Calculations on Cs3U2SCl10 in I4/mmm, #139 with r²SCAN+U yield a calculated band gap of 0.81 eV. Calculations on Pt3Ga5Ge in C2/c, #15 with r²SCAN yield a calculated band gap of 0.00 eV. With LDA, we obtain for layered perovskite Sr2VO4 (+3% equibiaxial strain in (001), other strain components zero) a calculated band gap of 0.00 eV. In the lab, Sr2VO4 (I4/mmm) shows a band gap of 0.2 eV (film, optical conductivity). With HSE06, we obtain for CaSr4Se3S2 in Cm, #8 a calculated band gap of 3.20 eV. With HSE06, we obtain for CuZrO3 in Pnma a calculated band gap of 3.36 eV. With HSE06, we obtain for CaYAlO4 (calcium yttrium aluminate) in I4mm, #107 a calculated band gap of 5.14 eV. With HSE06+D3(BJ), we obtain for PtNO2F6 in Cmmm, #65 (1 GPa) (remark: doubtful) a calculated band gap of 1.43 eV. With HSEsol, we obtain for Zn3TeSe2 in Cc a calculated band gap of 2.17 eV. Calculations on V4Mo2Ru3 in P-3m1, #164 with r²SCAN yield a calculated band gap of 0.00 eV. With r²SCAN+rVV10, we obtain for MgP2 in Pna21 a calculated band gap of 1.49 eV. Calculations on CoMn2TaO6 in P1, #1 with HSE06 yield a calculated band gap of 1.71 eV. With HSE06, we obtain for Mg6AgSn in P4/mmm (on the lattice of Mg6InSn) a calculated band gap of 0.00 eV. Calculations on La2Zr2O5Te2 in I4/mmm (at 6 GPa) with CAM-B3LYP yield a calculated band gap of 4.18 eV. With HSE06, we obtain for RaPa2S5 in I4/mcm, #140 a calculated band gap of 0.70 eV. With HSE06, we obtain for Pb3Sn2Se4Te in R3m a calculated band gap of 0.49 eV. With r²SCAN+rVV10, we obtain for KYGeS3 in P21/m, #11 a calculated band gap of 1.35 eV.